{"compound": "rhombohedral ordered Cd0.8Hg0.2Se", "space_group": "#160", "method": "DFT (PBEsol)", "bulk modulus B0 [GPa]": 52}
{"compound": "trigonal LaY3Al8", "space_group": "#156", "method": "r2SCAN meta-GGA", "bulk modulus B0 [GPa]": 80}
{"compound": "rhombohedral Hg3Zn2Se2Te3", "space_group": "#160", "method": "PET-OMat-S (machine-learned potential)", "bulk modulus B0 [GPa]": 39}
{"compound": "orthorhombic MgFeO2", "space_group": "#70", "method": "r²SCAN+U", "bulk modulus B0 [GPa]": 173}
{"compound": "C18H28N4O2S2Si", "space_group": "P-1", "method": "r²SCAN+rVV10", "bulk modulus B0 [GPa]": 12}
{"compound": "monoclinic NaNiO2", "method": "AM05, Reuss's bound, as under hydrostatic pressure", "bulk modulus B0 [GPa]": 107, "measured": "bulk modulus 119.6 GPa (monoclinic Jahn-Teller distorted layered, 290 K, high-pressure neutron powder diffraction)"}
{"compound": "cubic VZn3", "space_group": "#221", "method": "DFT (PBEsol)", "bulk modulus B0 [GPa]": 138}
{"compound": "tetragonal Cs2CuAuCl6", "space_group": "#139", "method": "DFT (PBEsol)", "bulk modulus B0 [GPa]": 19}